First-principles data

Compound	Symmetry	Case	Functional	Calculated electronic band gap [eV]	experimental value
RbCu2S2	Pnnm, no. 58	-	rev-vdW-DF2	0.00	-
ruthenium diselenide (RuSe2)	Pnnm, no. 58	with the lattice vectors of FeSe2	PBE0	2.00	unstrained RuSe2 (Pa-3): optical gap = 1.0 eV (300 K, direct)
ordered Mg0.5Cd0.5Se	P3m1, no. 156	with the lattice vectors of MgZnSe2	HSE06@PBE	2.67	-
MgCu2S2	I4/mmm	-	PBEsol	0.00	-
ordered Mg0.4Hg0.6Se0.2Te0.8	R3m, no. 160	-	HSE03	0.00	-
Mg3CoO4	I4/mmm, no. 139	-	r²SCAN+U	3.27	-
strontium monoselenide (SrSe)	Fm-3m, no. 225	with the lattice vectors of SrS	HSE03	2.50	unstrained SrSe (NaCl type, Fm-3m): optical gap = 3.73 eV (300 K, absorption edge)
stishovite (silicon dioxide)	P4_2/mnm, no. 136	-	HSE06@PBE	7.85	optical gap = 8.75 eV (single crystal, 290 K, optical absorption threshold)
Tl2HSBr	P2_1/m, no. 11	-	HSE06	2.32	-
zavaritskite (bismuth oxide fluoride)	-	-	r²SCAN+D4	3.79	band gap = 3.6 eV (matlockite (PbFCl) type)
IrTeBr	F-43m, no. 216	-	HSE06	1.66	-
LiSbS2	P2_1/m, no. 11	-	r2SCAN	0.73	-